12R-Cs2NaAlF6 by r2SCAN, of the electrons alone, at long wavelengths -> birefringence magnitude 0.008, RI 1.480
B1 Br2 H4 Tl3 in Imm2, #44 by G0W0@r2SCAN (with r2SCAN's spin-orbit coupling added) -> calculated lowest direct energy gap at the G0W0 level including spin–orbit interaction 3.99 eV, calculated offset of the smallest direct gap above the band gap in G0W0 with SOC 0.02 eV
Be in P63/mmc, #194, at p = 3 GPa by PBEsol (remark: without LO-TO splitting) -> highest Γ-point phonon frequency 719 1/cm
Ba1 Li2 S4 Sn1 in I-42m, #121 by HSE06 -> calculated smallest direct gap 3.51 eV; vs measured: band gap = 3.07 eV (powder)
Ge1 O8 Zr3 in P-43m, #215 by r2SCAN, for one domain at 0 K -> magnitude of d33 along [001] 0.0 pC/N
N4 Zr3 in R-3m, #166 by r2SCAN, of the electrons alone, at long wavelengths -> birefringence magnitude 0.269, RI 3.119; vs measured: N4 Zr3 (phase not stated): refractive index = 3.2
Cu1 Mo1 in P4/nmm, #129 by PBEsol (remark: without LO-TO splitting) -> highest Γ-point phonon frequency 282 1/cm
Mn1 O3 Tl1 in R-3, #148 by r2SCAN+U -> density 8.84 g/cm^3, total DOS at the Fermi energy 0.09 per eV per atom